| formula | space group | system | method | V/N [Å^3/atom] | experimental value |
|---|---|---|---|---|---|
| Ti2Cr2C3 | R-3m | - | DFT-PBEsol | 9.8 | - |
| tetragonal WFe₃Si₂ | No. 123 | uniaxial strain ε = +1.5% along [100] | hybrid DFT (HSE06) | 10.9 | - |
| BaMnBr5 | C2/c | - | r2SCAN+U+rVV10 | 29.4 | - |
| tetragonal Y₁₁Si₁₀ | No. 139 | - | DFT (r2SCAN) | 22.7 | - |
| tetragonal La₃Ta₂O₂N₅ | No. 139 | - | DFT (r2SCAN) | 14.2 | - |
| hexagonal VS₂ (vanadium disulfide) | No. 187 | - | r2SCAN+rVV10 | 17.6 | - |
| monoclinic KGaCr₂O₈ | No. 12 | - | DFT (r2SCAN) | 14.8 | - |
| trigonal BiSCl (bismuth sulfide chloride) | No. 156 | - | SevenNet-0+D3(BJ) (machine-learned potential) | 27.6 | BiSCl (Pnma): volume = 25.79 Å³/atom (diffraction) |